Fe2CrAl (Fm-3m) by DFT (r2SCAN) → heat of formation 0.01 eV per atom
TaO (tantalum monoxide) (Pm-3m) by DFT (PBEsol) → mean atomic volume 12.3 Å³/atom; vs measured: TaO (Fm-3m): volume = 10.50 Å³/atom (diffraction)
Tl2BaZnF6 (thallium barium zinc fluoride) (R-3) by DFT (r2SCAN) → minimum Zn–F interatomic distance 2.05 angstrom, minimum Ba–F interatomic distance 2.58 angstrom, minimum Tl–F interatomic distance 2.66 angstrom
YF3 (P-3c1), holes by r2SCAN + SOC → highest power factor normalised by the relaxation time at room temperature 6.8 ×10¹⁰ W/(m K² s), highest power factor normalised by the relaxation time at 600 K 13 ×10¹⁰ W/(m K² s), highest power factor normalised by the relaxation time at 900 K 15 ×10¹⁰ W/(m K² s)
La5Ni2Pd5 (C2/m) by DFT (r2SCAN) → unscreened free-electron (Drude) plasma energy 2.83 eV, smallest principal Drude plasma energy ħω_p 2.56 eV, lowest plasmon energy 10.56 eV, Q_LSP (−ε′/ε″) at 633 nm 0.10, fraction of incident sunlight absorbed by an opaque specimen 44 %, fraction of daylight transmitted by a 10-nm-thick film 28 %
bilayer with GaSe on top of WTeS by r2SCAN+rVV10 → areal binding energy 14.90 meV/Å², interlayer spacing 3.456 angstrom, interfacial dipole -0.057 eV
Ba2YInTe5 (barium yttrium indium telluride) (Cmc21) by TASK → calculated offset of the lowest direct gap above the band gap from the TASK meta-GGA 0.00 eV
Mn4P6ON12 (I-43m), T = 300 K by DFT (r2SCAN) → third-order force as a percentage of the second-order force for classical thermal displacements 11, percentage share of four-phonon interactions in the scattering of heat-conducting phonons 4
Ru2PtNi intermetallic (Cmmm), under biaxial strain of +2.4% in the (100) plane, other dimensions fixed by DFT (r2SCAN) → mean distance to the closest neighbouring atom 2.627 angstrom, shortest Pt–neighbor distance in the first coordination shell 2.627 angstrom, maximum distance from Pt to its first-shell neighbors 2.722 angstrom
La2Ga3 (Cmce) by DFT (r2SCAN) → R(450 nm) 57 %, R(550 nm) 61 %, R(633 nm) 58 %, R(650 nm) 58 %
Ca2NbWN5 (calcium niobium tungsten nitride) (Cmc21) by r2SCAN shifted to the HSE06 gap → photon energy hν at the 1 per micron onset of direct absorption 2.93 eV, calculated E_onset − E_g 0.17 eV, photon energy hν at the 10 per micron onset of direct absorption 3.14 eV, 589 nm absorption coefficient due to k-conserving transitions 0.00 per μm, ideal solar cell efficiency for a 0.5 μm thick absorber with direct absorption only 4.9 %
CsRbTlSb (Imm2) by r2SCAN shifted to the HSE06 gap + SOC → long-wavelength refractive index 3.33, optical permittivity ε_opt 11.1, refractive index n (λ = 589 nm) 2.68, long-wavelength birefringence 1.171, birefringence at a wavelength of 589 nm 1.214, photon energy hν at the 1 per micron onset of direct absorption 0.68 eV
C6H16N2S4W (P-1) by r2SCAN+rVV10 → convex hull distance ΔE_hull 43 meV per atom, E_coh 4.22 eV per atom, ρ 2.27 g/cm^3, E_form (SOC) -0.288 eV per atom
C10H12AgN3O6 (P-1) by r2SCAN+rVV10 → mean atomic volume 9.5 Å³/atom
Ba3TbInS6 (R-3c) by r2SCAN+rVV10 (remark: 4f levels left out) → convex hull distance ΔE_hull 0.0 meV per atom, ρ 5.00 g/cm^3
ZnMn2GeO6 (R3), T = 300 K by r2SCAN+U → phonon frequency at which cumulative κ_lat reaches 50% of the total 63 cm-1, phonon frequency at which cumulative κ_lat reaches 90% of the total 182 cm-1
BiCu4O3 (bismuth copper oxide) (P-1) by r2SCAN+rVV10 → heat of formation -0.62 eV per atom
(010)-oriented In2PSb surface (P21/m), 11.0 Å thick film by BEEF-vdW → average DOS within approximately ±0.2 eV of the Fermi level 0.419 states/eV per atom
Ti4SnC2Bi (P-6m2) by DFT (r2SCAN) → absolute value of the nuclear quadrupole coupling constant of bismuth 613 MHz, highest NQR transition frequency for Bi 102 MHz
LiAgV2O4F4 (P2/c), hole-type charge carriers by HSE06 + SOC (remark: The holes are so heavy that they may hop rather than move in bands, which the calculation assumes) → Seebeck coefficient at 900 K and a carrier concentration of 1e+18 cm⁻³ 912 uV/K, Seebeck coefficient at 900 K and a carrier concentration of 1e+19 cm⁻³ 713 uV/K, Seebeck coefficient at 900 K and a carrier concentration of 1e+20 cm⁻³ 515 uV/K, Seebeck coefficient at 900 K and a carrier concentration of 1e+21 cm⁻³ 317 uV/K
Pt(110)/HfRu(110) interface by r2SCAN+rVV10 → separation work 5.06 J/m², minimum interfacial distance 2.55 angstrom, Φ(Pt) − Φ(HfRu) 0.947 eV
β-Li3PO4 (Pmn21), Mg on Li's site, site 2a at 0 0.16 0 by r2SCAN with HSE06 band edges → unpaired electron number in the q = +1 state 0.00, unpaired electron number in the q = 0 state 1, unpaired electron number in the q = -1 state 0.00
Mg2SeTe (P4/mmm) by vdW-DF2 → minimum optical phonon frequency ω_min at the Γ point (imaginary modes negative) -67.19 cm-1
FrTaTeO6 (P312) by hybrid DFT (HSE06) → calculated energy gap 3.72 eV